Ag3FeF8 [P1] / r²SCAN+U / average Bader volume of Ag: 18.1 Å3 / average Bader volume of Fe: 7.3 Å3 / average Bader volume of F: 15.3 Å3
LaRuC2 [Amm2] / vdW-DF2 / mean density of states in a window of roughly ±0.2 eV centred on EF: 0.437 states/eV per atom / average band velocity magnitude at EF: 3.637 10⁵ m/s / intraband plasma frequency ωp (isotropic average): 3.514 eV / product of resistivity and electron mean free path, averaged over directions: 17.03 10⁻¹⁶ Ω m²
Fe2Pd(P2O7)2 [P21/c] / HSE06 / maximum magnitude of the atomic-sphere moment μ(Fe): 4.07 μ_B
Se [P3221] / HSE06 / calculated min. direct gap: 1.97 eV / calculated band gap including spin-orbit coupling: 1.79 eV / calculated minimum direct band gap with spin-orbit coupling: 1.93 eV; vs experiment: Se (hexagonal, P3121): band gap 1.74 eV (300 K); Se (β, P21/c): band gap 1.74 eV
BaRhPd2Ga4 [R-3m] / r2SCAN / wavelength of the dip in R(λ): 440 nm / reflectance at the dip: 32 %
Ba2BiTaO6 [R-3] / r2SCAN / Froehlich coupling parameter of the electron polaron: 2.06 / electron polaron binding energy: 143 meV / polaron-renormalized electron effective mass: 0.84 m₀ / average LO phonon energy: 67 meV
BaPd2Ga3 [Cmcm] / r2SCAN (remark: metallic, and in good metals electrons carry most of the heat) / bulk-to-shear modulus ratio: 2.53 / compressional wave velocity: 4.10 km/s / speed of sound (transverse waves): 2.09 km/s / average sound velocity: 2.34 km/s / Debye temperature (ΘD): 256 K / minimum lattice thermal conductivity: 0.62 W/(m·K)
Mn2ZnAs2 [P-3m1] / BEEF-vdW / m_spin(Mn): 3.47 μ_B
Ca3Si8P14 [P21/c], N_P, site 4e at 0.42 0.68 0.72, in the growth that favours it most / r²SCAN with HSE06 band edges / E_form (EF at midgap): 1.67 eV
(01-12)-oriented Mn3RhSe6 surface [R3], top layer Se, then Se and 2 Mn / r2SCAN / work function: 5.1 eV
MgLaCu2P2 [P-3m1] / HSEsol (remark: without LO-TO splitting) / highest Γ-point phonon frequency: 316 cm-1
AgCo5S8 [F-43m] / r2SCAN / DOS at EF: 0.32 per eV per atom
ScInSe3 [Cmc21] / r²SCAN+rVV10 / r2SCAN Boltzmann-transport lattice thermal conductivity κl along the best-conducting direction at 300 K: 6.19 W/(m·K)
Fr3TeF8 [I-42m] / r2SCAN / spacing between the uppermost valence band and the next one of like spin: 2.09 eV
Ge8Se7S [P-1], at 300 K / r²SCAN+rVV10 / median group velocity of heat-carrying phonons along the direction of highest thermal conductivity: 1.5 km/s / median τ of heat-carrying phonons along the κ_max direction: 18 ps
Ag3Au4Sn [I4/mmm] / r2SCAN / Ag 4d orbital occupancy per atom: 9.9 / mean energy of the filled silver 4d states measured from the Fermi level: -4.73 eV / Au 5d orbital occupancy per atom: 9.8 / mean energy of the filled gold 5d states measured from the Fermi level: -4.52 eV / Sn 5s orbital occupancy per atom: 1.7 / mean energy of the filled tin 5s states measured from the Fermi level: -7.42 eV
BiSbSe2S [P-6m2] / HSE06 / calculated energy band gap: 0.9 eV
RbCr3O8 [C2/m] / r²SCAN+U / root-mean-square displacement of Rb along one axis at 298 K: 0.152 Å / root-mean-square displacement of Cr along one axis at 298 K: 0.091 Å / root-mean-square displacement of O along one axis at 298 K: 0.126 Å
Rb2Zn2O3 [P21/c] / r2SCAN / static dielectric constant: 11
BaSiSe3 [C2/m] / r²SCAN+rVV10 and r²SCAN / Froehlich coupling parameter of the electron polaron: 3.31 / electron polaron binding energy: 56 meV / average LO phonon energy: 16 meV
SbAsO4 [I41md] / vdW-DF-C09 (remark: doubtful: it includes the strain energy of another functional's geometry) / formation energy per atom: -1.1 eV per atom
SmAgTe2 [R-3m] / PBEsol+SOC / mean density of states in a window of roughly ±0.2 eV centred on EF: 2.601 states/eV per atom / maximum local spin moment: 5.308 μ_B / largest magnitude of the atomic orbital moment μL: 1.982 μ_B
Tl2SrMnF6 [Pmmn] / r²SCAN+U / E_hull: 56 meV per atom / mass per unit volume: 6.13 g/cc / energy of formation including the spin-orbit interaction: -2.851 eV per atom
TaPt3 [Pmmn] / a learned potential, at 300 K with vibrations, on a structure that the potential relaxed and DFT didn't / finite-temperature volume V at 300 K (MLIP, vibrations included): 15.39 Å^3/atom; vs experiment: volume 15.39 Å³/atom (diffraction)
CaScAgAu [F-43m] / r2SCAN / DOS at EF: 0.71 per eV per atom
Sr4TeS3 [R-3m] / r²SCAN+rVV10 / average Bader volume of Sr: 19.3 Å3 / average Bader volume of Te: 47.8 Å3 / average Bader volume of S: 36.8 Å3
MoBO3 [R-3c] / r²SCAN, Reuss's bound at 300 K / Reuss bulk modulus KR at 300 K (r2SCAN): 180.1 GPa
Y2C3N6 [C2/m], -1.2% biaxial strain in the (001) plane / SCAN (remark: doubtful) / directionally averaged hole effective mass (harmonic mean): 1.569 m₀
C24H26N2O14Zn2 [P-1] / r2SCAN / band gap Eg neglecting spin-orbit coupling (r2SCAN): 1.63 eV
Ta13Sn3 [Amm2] / r2SCAN / Ta 5d orbital occupancy per atom: 4.0 / mean energy of the filled tantalum 5d states measured from the Fermi level: -1.95 eV / Sn 5s orbital occupancy per atom: 1.3 / mean energy of the filled tin 5s states measured from the Fermi level: -8.48 eV / Sn 5p orbital occupancy per atom: 2.9 / mean energy of the filled tin 5p states measured from the Fermi level: -3.69 eV
Y3MnIn3Ge2 [P-62m] / r2SCAN / ρλ along the worst axis: 43.4 ×10⁻¹⁶ Ω m²
La3Ga3Al2 [Cmcm] / r2SCAN / Im ε_inter at ħω = 3 eV: 13 / Im ε_inter at ħω = 5 eV: 8.8